crystal	symmetry	case	method	predicted lowest Ce³⁺ 4f → 5d excitation energy [eV]
Li10SrLa4Al4SiO20	Cm, monoclinic	-	PBEsol ΔSCF, scaled to measurement	3.22
Li2SrCaGa2N4	P21/c	site: Sr	r²SCAN+U ΔSCF, scaled to measurement	2.10